Q: What does r2SCAN give for Na2WO4 (Fd-3m) (at 300 K)?
A: The median mean free path of heat carriers is 12 nm, the median heat-carrier speed is 2.2 km/s and the median heat-carrier lifetime is 5.3 ps.

Task: estimate the LDA result for CdI2-type PdTe2.
Answer: average volume per atom 23.4 Å3/atom
Experiment gives PdTe2 (P-3m1) a volume of 23.90 Å³/atom (113 K, diffraction).